1. BaZrBi2 (space group R-3m): r2SCAN+rVV10 formation energy relative to the convex hull 22 meV per atom, cohesive energy (E_coh) 4.11 eV per atom, density of states at the Fermi energy 0.20 per eV per atom, γ_bare 1.88 mJ/(mol K²), ρ_calc 7.91 g/cm^3, formation energy with SOC -0.778 eV per atom
2. Ag2HgSiS4 (space group Pmn21, #31): DFT (r2SCAN) Cv (T = 50 K) 72.0 J/(mol K), Cv (T = 100 K) 116.0 J/(mol K), Cv (T = 200 K) 161.6 J/(mol K), Cv (T = 298 K) 179.2 J/(mol K), Cv (T = 600 K) 193.6 J/(mol K), Cv (T = 1000 K) 197.6 J/(mol K)
3. Rb2PbPuSe4 (space group P2/m, #10): r2SCAN+rVV10 Cv (T = 50 K) 110.4 J/(mol K), Cv (T = 100 K) 167.2 J/(mol K), Cv (T = 200 K) 190.4 J/(mol K), Cv (T = 298 K) 195.2 J/(mol K), Cv (T = 600 K) 198.4 J/(mol K), Cv (T = 1000 K) 199.2 J/(mol K)
4. UCrC2 (space group Pnma): DFT (r2SCAN) formation energy relative to the convex hull 15 meV per atom, cohesive energy (E_coh) 6.25 eV per atom, density of states at the Fermi energy 0.42 per eV per atom, γ_bare 4.00 mJ/(mol K²), ρ_calc 11.12 g/cm^3, formation energy with SOC -0.259 eV per atom
5. amorphous molybdenum-tungsten (51 at.% Mo and 49 at.% W): DFT (r2SCAN) (remark: a learned potential made the glass; some cells are partly ordered) DOS at EF 0.77 per eV per atom, noninteracting Sommerfeld coefficient 2.2 ×10⁻⁴ k_B/K per atom
6. NiAu2 (space group I4/mmm): PBEsol+DMFT electronic specific heat coefficient Cel/T 7.866 mJ/(mol K²)
7. Zr4Co2AsP (space group Pm, #6): DFT (r2SCAN) formation energy relative to the convex hull 25 meV per atom, cohesive energy (E_coh) 5.69 eV per atom, density of states at the Fermi energy 0.65 per eV per atom, γ_bare 12.16 mJ/(mol K²), ρ_calc 7.10 g/cm^3
8. Pr6Fe13Cd (space group I4/mcm, #140): DFT (r2SCAN) formation energy relative to the convex hull 37 meV per atom, density of states at the Fermi energy 0.79 per eV per atom, γ_bare 37.4 mJ/(mol K²), ρ_calc 7.09 g/cm^3, net magnetisation without the 4f contribution 30.65 μB per formula unit
9. SnSiO3 (space group P2/c, #13): DFT (r2SCAN) Cv (T = 50 K) 19.5 J/(mol K), Cv (T = 100 K) 41.0 J/(mol K), Cv (T = 200 K) 70.0 J/(mol K), Cv (T = 298 K) 87.0 J/(mol K), Cv (T = 600 K) 110.5 J/(mol K), Cv (T = 1000 K) 119.0 J/(mol K)
10. Sc5Mg2Rh2In (space group P4/mbm): DFT (r2SCAN) formation energy relative to the convex hull 73 meV per atom, cohesive energy (E_coh) 4.20 eV per atom, density of states at the Fermi energy 0.75 per eV per atom, γ_bare 17.8 mJ/(mol K²), ρ_calc 4.49 g/cm^3
11. D023 ZrAl3 (space group I4/mmm, #139): PET-MAD corrected by r2SCAN, by thermodynamic integration T_melt (ML potential + DFT correction) 1952 K, heat of fusion by a potential corrected by DFT 130.4 kJ/mol, volume change on fusion from a machine-learning potential with DFT corrections 9.4 %; vs experimental value: melting point = 1853 K
12. CaNdNiTaO6 (space group Pc, #7): a learned potential, harmonic, at constant volume, without any electrons' part, on a structure that the potential relaxed and DFT didn't harmonic heat capacity at 298 K by a learned potential 197 J/(mol K)
13. LaNi2As2 (space group I4/mmm), +1.5% biaxial strain in the (001) plane: PBEsol+DMFT electronic specific heat coefficient Cel/T 5.280 mJ/(mol K²)
14. AgInS2 (space group P3m1, #156), element: Ag: r2SCAN+rVV10, harmonic band-edge frequency ratio f_upper/f_lower of the first phononic bandgap calculated with r2SCAN (1 if no gap exists) 1.12, r2SCAN-calculated energy of zero-point motion 30.4 meV per atom, DFT (r2SCAN) vibrational entropy at T = 298 K 152.8 J/(mol K), average vibrational frequency of Ag (r2SCAN) 65 cm⁻¹, silver mean force constant ⟨F⟩ calculated with r2SCAN 45 N/m, one-dimensional root-mean-square displacement of silver at 0 K from r2SCAN 0.06 Å
15. LaZnSi (space group I-4m2, #119): DFT (r2SCAN) formation energy relative to the convex hull 28 meV per atom, cohesive energy (E_coh) 4.05 eV per atom, density of states at the Fermi energy 0.45 per eV per atom, γ_bare 3.18 mJ/(mol K²), ρ_calc 5.75 g/cm^3
16. Ca2Pd2AgAu5 (space group P4/mbm): DFT (r2SCAN) formation energy relative to the convex hull 20 meV per atom, cohesive energy (E_coh) 3.76 eV per atom, density of states at the Fermi energy 0.25 per eV per atom, γ_bare 5.8 mJ/(mol K²), ρ_calc 11.87 g/cm^3, formation energy with SOC -0.528 eV per atom